DFT results

Crystal & Space group & System & Functional & Remark & Result & expt. \\
\hline
Ti(0001)/La$_2$Hf$_2$O$_7$(110) stack & - & - & r2SCAN+rVV10 & this method failed a lab check: work of separation & work of separation 1.55 J/m^2 & - \\
Mg8Au2In3 & Cmmm & - & r2SCAN & - & free-carrier plasma frequency 5.21 eV; Fermi velocity v$_F$ (rms) 8.21 ×10⁵ m/s; figure of merit ρ$_{0λ}$ 15.7 ×10⁻¹⁶ Ω m²; min. plasma freq. 4.75 eV; maximum plasma frequency 5.71 eV; ρλ product along the best axis 13.2 ×10⁻¹⁶ Ω m² & - \\
KTaOBr$_4$ & C2 & - & r2SCAN+rVV10 & - & average electron effective mass 1.80 m0 & - \\
Cu2SiTe3 & Cc & (010) surface, ending in half a plane of Cu2Te2 over CuSiTe2, from the bulk band edges & r2SCAN+rVV10 & - & conduction band minimum below the vacuum level 4.15 eV & - \\
Zn3Ga2Si3N8 & Cmm2 & neutral N vacancy (next to 1 Ga and 3 Si), 32-atom cell & HSE06 & - & computed occupied-unoccupied gap 0.000 eV & - \\
Sc3Ni2Zn & P4/mmm & - & r2SCAN & - & lowest q = 0 optical phonon frequency ν$_{opt}$ (minus sign if imaginary) 93.67 cm^-1 & - \\
Ni3S2 & R32 & - & r2SCAN & - & mean imaginary part of the interband dielectric function from 800 to 2500 nm 46 & - \\
ScZr$_2$TaC$_4$ & P2/m & - & r2SCAN & - & Ta quadrupolar coupling constant C$_Q$ (absolute value) 627 MHz; max. NQR freq. (Ta) 129 MHz & - \\
magnesium aluminium oxide spinel & - & - & r2SCAN & without LO-TO splitting & highest-frequency Γ mode without LO–TO splitting 772 cm^-1 & highest zone-centre phonon 768 cm⁻¹ (cubic spinel, single crystal, confocal Raman) \\
GaAl$_5$P$_3$As$_3$ & P3m1 & - & PBEsol & - & E$_f$ -0.47 eV/atom & - \\
Cu$_2$CoBr$_4$ & I$\bar{4}$2m & - & PBEsol+U & - & m$_h$* (harmonic average over directions) 0.906 m0; maximum atom-resolved spin moment 2.570 μB & - \\
vertical PbI$_2$/TiNBr heterostructure of monolayers & - & - & r2SCAN+rVV10 & - & binding energy between the layers 8.98 meV/Å²; interlayer separation 3.644 Å & - \\
MgCoGe$_2$ & Cmcm & - & r2SCAN & - & CIELAB lightness 77; a* 3; b* value -1; CIELAB chroma 3 & - \\
GeSb$_3$O$_6$ & P2$_1$ & - & r2SCAN & - & elastic shear modulus 23 GPa; Young's modulus 54 GPa & - \\
sodium hydroselenide (NaHSe) & C2/m & - & LDA & doubtful: it relaxed to a cell whose proportions differ from the given one's by over 8% & average electron effective mass 0.29 m0 & - \\
HfO2 & Pca21 & interstitial Fe & r2SCAN with HSE06 band edges & further charges may be stable & ZPL position for electron capture by a center of charge +3 4.04 eV; relaxation energy for electron capture in charge state +3 0.88 eV; mean phonon energy E$_{ph}$ for capture of an electron by the +3 charge state 69 meV; Huang–Rhys factor S (lower bound, electron capture, q = +3) 12.8; emission peak energy for radiative electron capture in charge state +3 3.17 eV & - \\